Calculated properties

Compound	Symmetry	Case	Method	Remark	Result	lab value
Hf2CuH2	I4/mmm	on the lattice of Hf2PdH2	HSE	-	electronic density of states near the Fermi level (within about 0.2 eV) 0.423 states/eV per atom	-
NbO	Pm-3m	at 7.5 GPa	r²SCAN	-	electronic density of states near the Fermi level (within about 0.2 eV) 0.331 states/eV per atom; orientationally averaged unscreened plasma frequency 5.504 eV; orientationally averaged ρλ figure of merit 11.00 10⁻¹⁶ Ω m²	-
Dy2O2Se	P-3m1	-	GGA-PBEsol	-	electronic density of states near the Fermi level (within about 0.2 eV) 2.490 states/eV per atom; spin polarization near the Fermi level -99.97 %; maximum local spin moment 4.803 Bohr magnetons	ordered moment 9 μB (for Dy, 1.5 K)
NiAlNO	P4/nmm	(100) surface, 7.1 Å film	r²SCAN	-	electronic density of states near the Fermi level (within about 0.2 eV) 0.410 states/eV per atom	-
MgCd3Ga5	Fmm2	+1.2% shear strain between [100] and [001]	r2SCAN+D3(BJ)	-	electronic density of states near the Fermi level (within about 0.2 eV) 0.346 states/eV per atom	-
(101)-oriented Cu4Ni surface	I4/mmm	film thickness 9.9 Å	r²SCAN	-	electronic density of states near the Fermi level (within about 0.2 eV) 0.545 states/eV per atom	-
Zn2Ag2CaBa	P-3m1	-	GGA-PBEsol	-	electronic density of states near the Fermi level (within about 0.2 eV) 0.612 states/eV per atom; Voigt–Reuss–Hill shear modulus 13.97 GPa; isotropic Young's modulus in the Voigt–Reuss–Hill (VRH) scheme 37.76 GPa; C11 72.58 GPa; C12 39.96 GPa; C13 30.58 GPa	-
Ni2CuIO6	R3	-	r²SCAN	-	electronic density of states near the Fermi level (within about 0.2 eV) 0.299 states/eV per atom; spin polarization near the Fermi level -75.21 %; maximum local spin moment 1.671 Bohr magnetons	-
CuTeF6	Fm-3m	-	r2SCAN+D3(BJ)	-	electronic density of states near the Fermi level (within about 0.2 eV) 0.176 states/eV per atom	-
TaZr2SiC4	P3m1	+3% equibiaxial strain in (11-20), other strain components zero	AM05	-	electronic density of states near the Fermi level (within about 0.2 eV) 0.424 states/eV per atom	-
AlAuZr4N2	P-6m2	-	HSE	-	electronic density of states near the Fermi level (within about 0.2 eV) 0.332 states/eV per atom	-
Ti2WCu	P4/mmm	-	vdW-DF2	-	electronic density of states near the Fermi level (within about 0.2 eV) 0.987 states/eV per atom; ⟨vF⟩ 3.227 10⁵ m/s	-
PtLaSi2	Cmcm	-	GGA-PBEsol	-	electronic density of states near the Fermi level (within about 0.2 eV) 0.502 states/eV per atom; Voigt–Reuss–Hill shear modulus 56.74 GPa; isotropic Young's modulus in the Voigt–Reuss–Hill (VRH) scheme 146.8 GPa; Hill-averaged Poisson ratio 0.294; polycrystalline longitudinal sound velocity 4.788 km s⁻¹; polycrystalline shear wave velocity 2.586 km s⁻¹	-
InGa2NSb2	Imm2	-	r²SCAN	-	electronic density of states near the Fermi level (within about 0.2 eV) 0.064 states/eV per atom	-
IrBa2O6	Fm-3m	-	LDA	-	electronic density of states near the Fermi level (within about 0.2 eV) 0.599 states/eV per atom	-
Ti3Zr3VBi2	P-62m	-	HSE	-	electronic density of states near the Fermi level (within about 0.2 eV) 0.526 states/eV per atom	-
NiPtHf2Si4	Pm	-1.5% (001) biaxial strain	r²SCAN	-	electronic density of states near the Fermi level (within about 0.2 eV) 0.247 states/eV per atom; E(ε) − E(0) 4.941 meV atom⁻¹; average in-plane stress (tensile positive) -3.526 GPa	-
GdTe2	P4/nmm	-	WC	doubtful	electronic density of states near the Fermi level (within about 0.2 eV) 0.653 states/eV per atom	-
Al3RhIr2	Cmmm	+2% (001) biaxial strain	GGA-PBEsol	-	electronic density of states near the Fermi level (within about 0.2 eV) 0.381 states/eV per atom; E(ε) − E(0) 12.48 meV atom⁻¹; average in-plane stress (tensile positive) 7.197 GPa	-
SnVS3Se	P3m1	lattice parameters set to VPtS3Se values	rVV10	-	electronic density of states near the Fermi level (within about 0.2 eV) 0.304 states/eV per atom; spin polarization near the Fermi level 81.48 %; maximum local spin moment 1.111 Bohr magnetons	-
Ta2Si	I4/mcm	[100] axis strained by +2.4%, remaining dimensions unchanged	HISS	-	electronic density of states near the Fermi level (within about 0.2 eV) 0.345 states/eV per atom; E(ε) − E(0) 10.21 meV atom⁻¹; applied uniaxial stress (σ > 0 for tension) 8.585 GPa	-
ordered Ge0.625Sn0.375	R3m	-	HSE	-	electronic density of states near the Fermi level (within about 0.2 eV) 0.034 states/eV per atom	-
Ta2ZrC	Cmmm	-	GGA-PBEsol	-	electronic density of states near the Fermi level (within about 0.2 eV) 0.500 states/eV per atom; ⟨vF⟩ 3.812 10⁵ m/s; orientationally averaged unscreened plasma frequency 4.076 eV; orientationally averaged ρλ figure of merit 14.47 10⁻¹⁶ Ω m²	-
Zn2AuHf	Fm-3m	-	WC	-	electronic density of states near the Fermi level (within about 0.2 eV) 0.542 states/eV per atom; ⟨vF⟩ 4.429 10⁵ m/s	-
L10 PtCo	-	[001] axis strained by +2%, remaining dimensions unchanged	GGA-PBEsol	-	electronic density of states near the Fermi level (within about 0.2 eV) 1.090 states/eV per atom; ⟨vF⟩ 3.947 10⁵ m/s; spin polarization near the Fermi level -62.71 %; maximum local spin moment 1.895 Bohr magnetons; E(ε) − E(0) 5.469 meV atom⁻¹; applied uniaxial stress (σ > 0 for tension) 6.577 GPa	PtCo (P4/mmm): ordered moment 1.7 μB (for Co, on a powder)
SnHf2S5Te	P3m1	+1.5% (0001) biaxial strain	r²SCAN	doubtful: the average over energy may be far from the value at the Fermi level itself, and can even change the other way	electronic density of states near the Fermi level (within about 0.2 eV) 0.096 states/eV per atom	-
(11-20)-oriented Ag2Ba surface	P6/mmm	film thickness 14.4 Å	HSE12	-	electronic density of states near the Fermi level (within about 0.2 eV) 0.277 states/eV per atom	-
TaNi6Sb	Cmmm	lattice parameters set to Ni6BiSb values	vdW-DF2	doubtful: it relaxed to a cell whose proportions differ from the given one's by over 8%	electronic density of states near the Fermi level (within about 0.2 eV) 0.828 states/eV per atom	-
Ag5Se2S	Imm2	-	LDA	-	electronic density of states near the Fermi level (within about 0.2 eV) 0.494 states/eV per atom	-
Ga2ZnCu3	P4/mmm	lattice parameters set to Ir3ZnGa2 values	r²SCAN	-	electronic density of states near the Fermi level (within about 0.2 eV) 0.234 states/eV per atom	-
VSb2	I4/mcm	-	LDA	-	electronic density of states near the Fermi level (within about 0.2 eV) 0.838 states/eV per atom	-
(001)-oriented NbTa2C3 surface	Cmcm	film thickness 4.4 Å	GGA-PBEsol	-	electronic density of states near the Fermi level (within about 0.2 eV) 0.354 states/eV per atom	-